DFT results

crystal & space group & case & theory & remark & result & lab value \\
\hline
orthorhombic Cu$_2$CdGeSe$_2$Te$_2$ & No. 42 & - & DFT (LDA) & doubtful: it includes the strain energy of another functional's geometry & formation enthalpy -0.08 eV/atom & - \\
tetragonal Sc$_2$HfAgN & No. 123 & - & DFT-r2SCAN & metallic, and in good metals electrons carry most of the heat & bulk modulus divided by modulus of rigidity 1.58; longitudinal wave velocity 5.68 km/s; shear wave velocity 3.33 km/s; mean acoustic wave velocity 3.69 km/s; θ$_{Debye}$ 427 K; κ$_{min}$ 1.0 W/(m·K) & - \\
RbIF4 & C2/c & - & DFT-r2SCAN & - & E above hull 26 meV per atom; E$_{coh}$ 2.94 eV/atom; mass density 4.01 g/cm^3; SOC-corrected formation energy -2.017 eV/atom & - \\
BaSiN2 & Cmce & (021) surface, ending in SiN2 over Ba, from the bulk band edges & DFT-r2SCAN & - & surface electron affinity (EA) 0.43 eV & - \\
hexagonal IrGa & No. 194 & - & TM & - & volume per atom 15.6 Å3/atom & IrGa (Pm-3m): volume 13.55 Å³/atom (diffraction) \\
AgMg(110) on top of wurtzite-structured AlN(11$\bar{2}$0) & - & - & r²SCAN+rVV10 & this method failed its lab check & ideal work of separation 1.50 J m-2; adhesion work (no more than twice the surface energy of the metal) 1.50 J m-2; Young–Dupré contact angle 68 degrees & - \\
hexagonal Ag$_2$HfF$_6$ & No. 189 & at 300 K & DFT-r2SCAN & - & a-axis lattice thermal conductivity of a single 100 nm grain 0.98 W/(m·K); κ$_L$ ∥ b (within one 100 nm grain) 0.98 W/(m·K); c-axis lattice thermal conductivity of a single 100 nm grain 3.0 W/(m·K) & - \\
orthorhombic Ga$_2$Sn$_2$S$_5$ & No. 33 & - & DFT-PBE & - & unit cell dimension a 12.728 Å; length of lattice vector b 6.408 Å; lattice constant c 11.031 Å & a = 12.41, b = 6.22, c = 10.88 Å (diffraction, on the paper's own axes) \\